{"compound": "monoclinic Ba2LaNbO6", "space_group": "C2/m, no. 12", "system": "uniaxial strain ∥ [010]: -1.5%", "method": "HSE06+BSE", "remark": "doubtful", "binding energy of the lowest Q = 0 exciton [eV]": 0.636, "photon energy of the first optically allowed exciton resonance [eV]": 4.333, "n at 589 nm including e–h interaction": 2.233}
{"compound": "orthorhombic Au2ZnAl2", "space_group": "Pmmn, no. 59", "method": "r²SCAN", "remark": "metallic, and in good metals electrons carry most of the heat", "K/μ": 3.11, "longitudinal acoustic velocity [km s⁻¹]": 4.12, "transverse wave speed c_T [km s⁻¹]": 1.95, "Debye sound velocity v_D [km s⁻¹]": 2.20, "Debye temperature (Θ_D) [K]": 254, "minimum lattice contribution to the thermal conductivity [W/(m·K)]": 0.67}
{"compound": "chromium(111)/Ba4As2O(001) interface", "method": "r²SCAN+rVV10", "remark": "this method failed a lab check: work of separation", "interface separation energy [J m-2]": 1.30}
{"compound": "BaY2O4", "space_group": "Pnma", "method": "PBE0", "mean atomic volume [Å^3/atom]": 15.5}
{"compound": "cubic Ni3PtSi8", "space_group": "Pm-3m, no. 221", "method": "PET-OMAD-S (machine-learned potential)", "shear sound speed (polycrystalline) [km s⁻¹]": 2.463, "Debye temperature (elastic) [K]": 345.4}
{"compound": "tetragonal silver zinc phosphate", "space_group": "I-4, no. 82", "system": "-1.6% isotropic strain within the (001) plane", "method": "r²SCAN", "unit-cell edge length a [Å]": 5.058, "c lattice constant [Å]": 7.710, "density [g/cm3]": 4.515, "mean nearest-neighbour distance [Å]": 1.717, "minimum first-shell distance around Zn [Å]": 1.942, "distance from Zn to its farthest first-shell neighbor [Å]": 1.942}
{"compound": "V2AgZn4Ga", "space_group": "P4/mmm", "method": "r²SCAN+rVV10", "magnetic moment per atom [μB/atom]": 0.00}
{"compound": "triclinic Ca4SnN4", "space_group": "P-1, no. 2", "method": "PET-OMat-S (machine-learned potential)", "remark": "without LO-TO splitting", "highest Γ-point phonon frequency [cm^-1]": 594}
{"compound": "monoclinic La6Ru2Ag", "space_group": "C2/m, no. 12", "method": "r²SCAN", "interband imaginary permittivity ε″ at 0.5 eV": 84, "interband imaginary permittivity ε″ at 0.75 eV": 62, "interband imaginary permittivity ε″ at 1 eV": 39, "interband imaginary permittivity ε″ at 1.25 eV": 33, "interband imaginary permittivity ε″ at 1.5 eV": 24, "interband imaginary permittivity ε″ at 2 eV": 22}
{"compound": "tetragonal copper cobaltite", "space_group": "I41/amd, no. 141", "method": "r²SCAN+U", "density of states effective mass for electrons [m₀]": 3.1, "effective density of states at the conduction band edge at 300 K [cm^-3]": 1.4e+20, "separation between the lowest conduction band and the next one of the same spin [eV]": 0.43, "energy separation to the opposite-spin conduction band minimum [eV]": 1.76, "effective mass of holes [m₀]": 3.5, "hole density-of-states effective mass [m₀]": 8.3}
{"compound": "monoclinic Cu4Ni", "space_group": "C2/m, no. 12", "system": "constrained to the Cu4Al lattice", "method": "r²SCAN", "mean nearest-neighbour distance [Å]": 2.549, "average nearest-neighbor distance at the 12-coordinate Ni site [Å]": 2.561}
{"compound": "calcium oxide (100) on a LiC(101) substrate", "method": "r²SCAN+rVV10 with HSE06 band edges", "E_v(film) - E_v(substrate) [eV]": 0.557, "E_c(film) - E_c(substrate) [eV]": 1.23}
{"compound": "trigonal Hf2Ni3CuAl2", "space_group": "P3m1, no. 156", "system": "P = 3 GPa", "method": "r²SCAN", "unit-cell edge length a [Å]": 4.058, "c lattice constant [Å]": 7.906, "density [g/cm3]": 9.583, "mean nearest-neighbour distance [Å]": 2.475, "minimum first-shell distance around Al [Å]": 2.400, "distance from Al to its farthest first-shell neighbor [Å]": 2.471}
{"compound": "Ti3GaC2 MAX phase", "method": "HSE06 with spin–orbit coupling", "σ/τ at zero doping and T = 300 K [×10¹⁸ per Ω m s]": 300, "σ/τ at zero doping and T = 600 K [×10¹⁸ per Ω m s]": 300, "σ/τ at zero doping and T = 900 K [×10¹⁸ per Ω m s]": 300}
{"compound": "trigonal BaPtTeO6", "space_group": "P312, no. 149", "method": "r²SCAN", "remark": "signs depend on the cell's orientation", "piezoelectric constant e14 [C m⁻²]": -0.07, "piezoelectric constant e22 [C m⁻²]": -0.27}
{"compound": "triclinic C12H12Br2CdN2O2", "space_group": "P-1, no. 2", "system": "F_O center", "method": "DD-RSH-CAM", "(+/0) CTL above the VBM [eV]": 2.72, "(+/0) CTL below the CBM [eV]": 2.00, "(0/-) CTL above the VBM [eV]": 2.87, "(0/-) CTL below the CBM [eV]": 1.85}
{"compound": "(Sb0.875Bi0.125)2Se3", "space_group": "Pnma, no. 62", "system": "random substitutional alloy", "method": "HSE", "band gap from the valence band maximum to the conduction band edge near k = (0.27, 0.29, 0) [eV]": 1.60, "band gap from the valence band maximum to the conduction band edge near k = (0, 0.14, 0) [eV]": 1.63, "E_c(k) − E_VBM at zone-boundary k = (0.5, 0, 0) [eV]": 1.65}
{"compound": "Ca2Cu(AsO4)2·2H2O", "space_group": "P21/c", "method": "r²SCAN+U", "local magnetic moment on Cu [μ_B]": 0.75}
{"compound": "lead fluorobromide (001)/rhombohedral germanium telluride (11-20) interface", "method": "r²SCAN+rVV10", "interface separation energy [J m-2]": 0.32, "closest atomic contact across the interface [Å]": 3.42, "interface dipole (ID) [eV]": 0.05}
{"compound": "orthorhombic BiCu2O2(AsO4)", "space_group": "Pnma, no. 62", "method": "r²SCAN", "bulk modulus B [GPa]": 79}
{"compound": "Ga2Te3", "space_group": "Imm2", "method": "r²SCAN and r²SCAN+rVV10", "remark": "signs depend on the cell's orientation", "linear electrooptic coefficient r13 (electronic only) [pm/V]": 9.91, "linear electrooptic coefficient r51 (electronic only) [pm/V]": 10.1, "linear electrooptic coefficient r33 (electronic only) [pm/V]": 4.21, "linear electrooptic coefficient r42 (electronic only) [pm/V]": -4.04, "linear electrooptic coefficient r23 (electronic only) [pm/V]": -4.03}
{"compound": "monoclinic Pu2F5", "space_group": "C2/c, no. 15", "method": "HSE", "calculated minimum direct band gap [eV]": 1.52}
{"compound": "Ba2CuSi2O7", "space_group": "P-421m", "method": "r²SCAN", "energy above the convex hull [meV per atom]": 25, "atomisation energy per atom [eV/atom]": 5.90, "density [g/cm3]": 4.59}
{"compound": "orthorhombic bismuth tungstate", "space_group": "Aea2, no. 41", "observed": "Bi2WO6 (orthorhombic Aurivillius, Pca21): highest zone-centre phonon = 816 cm⁻¹ (powder, 300 K, Raman)", "method": "r²SCAN", "remark": "has imaginary modes; without LO-TO splitting", "highest Γ-point phonon frequency [cm^-1]": 990}